Computed values

Experiment gives KI (Fm-3m) a bulk modulus of 12.2 GPa (NaCl structure, 298 K, from single-crystal elastic constants).
Q: What does LDA give for rock-salt KI?
A: The bulk modulus B_0 is 16 GPa.

Task: estimate the r2SCAN+rVV10 result for Br2 Cl1 Cs1 Pb1 [Pnma].
Answer: bulk modulus B_0 23 GPa

Q: What does r2SCAN give for fluorite-type AuAl₂?
A: The bulk modulus B_0 is 119 GPa.

Task: estimate the r2SCAN result for Hf1 P2 [Pnma].
Answer: bulk modulus B_0 137 GPa

Task: estimate the r2SCAN result for Os1 P1 S1 [P2₁/c].
Answer: bulk modulus B_0 206 GPa

Q: What does PBE give for LaB3O6 [R3]?
A: The bulk modulus B_0 is 155 GPa.

As measured, CuGaO2 (R-3m) has a bulk modulus of 202 GPa (delafossite, powder).
Q: What does PET-OMAD-S (machine-learned potential) give for delafossite CuGaO₂?
A: The bulk modulus B_0 is 162 GPa.

Task: estimate the PBEsol result for Al2 As1 P1 [R3̄m].
Answer: bulk modulus B_0 98 GPa

Measurements on unstrained ZnS (P63mc) find a bulk modulus of 76.4 GPa (single crystal).
Task: estimate the PBEsol result for 2H-ZnS (biaxially strained by -2% in the (112̄0) plane).
Answer: bulk modulus B_0 87 GPa

Task: estimate the r2SCAN result for As2 Nb1 P3 Ta4 [P6₃/mmc].
Answer: bulk modulus B_0 196 GPa

In experiments on Rb (Im-3m), the bulk modulus is 3 GPa.
Q: What does PBE give for Rb [Im-3m]?
A: The bulk modulus B_0 is 3 GPa.

Q: What does r2SCAN give for LaRh3B2 [P6/mmm] (no spin)?
A: The bulk modulus B_0 is 210 GPa.

In experiments on unstrained Ge (diamond, Fd-3m), the bulk modulus is 75 GPa (300 K).
Q: What does PBEsol give for α-Ge (biaxially strained by +1.5% in the (001) plane)?
A: The bulk modulus B_0 is 62 GPa.

Q: What does PET-MAD-S 1.6 (machine-learned potential) give for HfNbGe2 [P4/mmm]?
A: The bulk modulus B_0 is 141 GPa.

Task: estimate the PBE result for B2 Dy1 Ru2 [Fddd].
Answer: bulk modulus B_0 183 GPa

Q: What does PET-OMAD-S (machine-learned potential) give for tetragonal CaSi₂?
A: The bulk modulus B_0 is 64 GPa.